{"compound": "CdVI4", "space_group": "#8", "method": "PBEsol", "remark": "the magnetic order is undecided", "largest atomic magnetic moment [μB]": 2.56, "μ0M [T]": 0.15, "energy by which FM order is favored over the best competing order [meV per magnetic atom]": 0.0}
{"compound": "B3PN2", "space_group": "Imm2", "method": "PBEsol", "remark": "doubtful", "reciprocal of the direction-averaged inverse hole effective mass [m₀]": 0.319}
{"compound": "PdCo2GeSi2", "space_group": "P4mm", "system": "at 4 GPa", "method": "rVV10", "maximum atom-resolved spin moment [μB]": 0.629}
{"compound": "K2GeH6", "space_group": "Fm-3m", "method": "r2SCAN+rVV10", "ρ_calc [g cm⁻³]": 2.21, "atomisation energy per atom [eV/atom]": 2.31}
{"compound": "Cu2Al3", "space_group": "#164", "method": "r2SCAN, from the optical spectrum", "intraband plasma frequency [eV]": 6.19}
{"compound": "Cs2Po", "space_group": "P42/mnm", "method": "r2SCAN+rVV10", "ρ_calc [g cm⁻³]": 3.52, "decomposition energy ΔEd (compound minus competing phases) [meV atom⁻¹]": 169, "atomisation energy per atom [eV/atom]": 2.30}
{"compound": "CsTa(PO4)2", "space_group": "#148", "method": "r²SCAN", "ρ_calc [g cm⁻³]": 4.19, "decomposition energy ΔEd (compound minus competing phases) [meV atom⁻¹]": -21, "atomisation energy per atom [eV/atom]": 5.86}
{"compound": "(NO)(BF4) (nitrosonium tetrafluoroborate)", "space_group": "#5", "method": "rev-vdW-DF2", "ρ_calc [g cm⁻³]": 1.90, "decomposition energy ΔEd (compound minus competing phases) [meV atom⁻¹]": -32, "experiment": "(NO)(BF4) (rhombic, Pnma): density = 2.185 g/cm³ (298 K)"}
{"compound": "GaB2N2P", "space_group": "P3m1", "system": "on the lattice of AlB2N2P", "method": "r²SCAN", "conduction-band effective mass [m₀]": 0.41}
{"compound": "Ba2ZrTiO6", "space_group": "P4mm", "system": "started as P4mm", "method": "HSEsol", "calculated minimum direct energy gap [eV]": 3.840}
{"compound": "Mg2Pd5Ga3", "space_group": "#166", "method": "PBEsol", "cell volume per atom [Å3/atom]": 14.7}
{"compound": "CaBe2N2", "space_group": "I4/mcm", "method": "r²SCAN", "ρ_calc [g cm⁻³]": 2.73, "decomposition energy ΔEd (compound minus competing phases) [meV atom⁻¹]": -92, "atomisation energy per atom [eV/atom]": 5.13}
{"compound": "cryolite-type Na3CuF6", "method": "r²SCAN", "ρ_calc [g cm⁻³]": 3.43, "decomposition energy ΔEd (compound minus competing phases) [meV atom⁻¹]": -60, "atomisation energy per atom [eV/atom]": 3.77}
{"compound": "tetragonal spinel nickel chromite", "method": "PBE+U", "net spin moment [μ_B/atom]": 0.57, "experiment": "net moment = 0.0429 μB/atom"}
{"compound": "zircon-type BNbO4", "system": "neutral missing Nb atom (V_Nb), cell size N_atoms = 36", "method": "PBEsol", "total magnetization of the cell [μB]": 5, "maximum atom-resolved spin moment [μB]": 0.433}
{"compound": "Ga3As2Sb", "space_group": "C2", "method": "HSE06@PBE", "calculated electronic band gap [eV]": 0.91}
{"compound": "wurtzite ZnS", "space_group": "P63mc", "system": "+1% uniaxial strain along [0001], other dimensions held", "method": "PBEsol", "mean nearest-neighbour distance [Å]": 2.323, "shortest Zn nearest-neighbour distance [Å]": 2.323, "largest Zn–ligand distance in the first coordination shell [Å]": 2.333}
{"compound": "Sr2ScVO6", "space_group": "#12", "method": "r²SCAN", "net spin moment [μ_B/atom]": 0.00}
{"compound": "Pr2FeCoSi6", "space_group": "#38", "system": "(1 1 0) facet, treated as non-magnetic", "method": "r²SCAN", "surface energy per unit area [J m⁻²]": 1.35}
{"compound": "zinc-blende GaAs", "space_group": "F-43m", "system": "+1.5% biaxial strain in the (001) plane", "method": "PBEsol on HSE06 bands with spin–orbit coupling", "300 K electron mobility averaged over x, y and z [cm²/(V s)]": 10080, "electron mobility at 300 K averaged over directions in the strained plane [cm²/(V s)]": 9832, "out-of-plane component of the electron mobility μn under in-plane strain (300 K) [cm²/(V s)]": 10570, "orientation-averaged mobility of holes at 300 K [cm²/(V s)]": 798.2, "mean in-plane hole mobility at 300 K (plane of strain) [cm²/(V s)]": 574.8, "μh,⊥ (⊥ to strained plane, T = 300 K) [cm²/(V s)]": 1245, "experiment": "unstrained GaAs (F-43m): hole mobility = 400 cm²/(V s) (low field); unstrained GaAs (zinc blende, F-43m): electron mobility = 0.85 m²/(V s) (298 K)"}
{"compound": "TiNb2Mo", "space_group": "#225", "method": "r²SCAN", "ρ_calc [g cm⁻³]": 8.03, "atomisation energy per atom [eV/atom]": 5.82, "total density of states (TDOS) at EF [per eV per atom]": 1.05}
{"compound": "NaLi2As", "space_group": "#225", "method": "r2SCANh", "net spin moment [μ_B/atom]": 0.00}
{"compound": "Heusler Ru2NbGa", "method": "r2SCAN+rVV10", "calculated electronic band gap [eV]": 0.00}
{"compound": "SnTaS2", "space_group": "#194", "method": "r²SCAN", "ρ_calc [g cm⁻³]": 7.18, "decomposition energy ΔEd (compound minus competing phases) [meV atom⁻¹]": 2, "atomisation energy per atom [eV/atom]": 5.23, "total density of states (TDOS) at EF [per eV per atom]": 0.25, "experiment": "density = 7.31 g/cm³ (density from cell, neutron powder diffraction)"}
{"compound": "HfPtS2Se2", "space_group": "#6", "method": "GW (G₀W₀@PBE)", "calculated electronic band gap [eV]": 1.08}
{"compound": "Sb2O2(CO3)", "space_group": "#20", "method": "r2SCAN+rVV10", "cell volume per atom [Å3/atom]": 11.9}
{"compound": "Rb3KSe2", "space_group": "#11", "method": "r2SCAN+rVV10", "net spin moment [μ_B/atom]": 0.00}
{"compound": "BaNi2P2", "space_group": "I4/mmm", "method": "r2SCAN+rVV10", "ρ_calc [g cm⁻³]": 5.81, "atomisation energy per atom [eV/atom]": 4.72, "total density of states (TDOS) at EF [per eV per atom]": 0.66}
{"compound": "Na7SbS6", "space_group": "#146", "system": "gap: HSE06, wavelength: 480, thickness: 500", "method": "r2SCAN with independent particles and HSE06's gap, at long wavelengths", "n(0) (IPA)": 1.95, "IPA birefringence Δn(0) in the static limit": 0.016}
{"compound": "LiNi3O4", "space_group": "#221", "method": "r2SCAN+U", "cell volume per atom [Å3/atom]": 8.6}
{"compound": "Sc3Be4B4", "space_group": "#139", "method": "PBEsol", "ρ_calc [g cm⁻³]": 3.18, "total density of states (TDOS) at EF [per eV per atom]": 0.30}
{"compound": "K2ZnPb", "space_group": "#63", "method": "r2SCAN+rVV10", "B0 [GPa]": 16}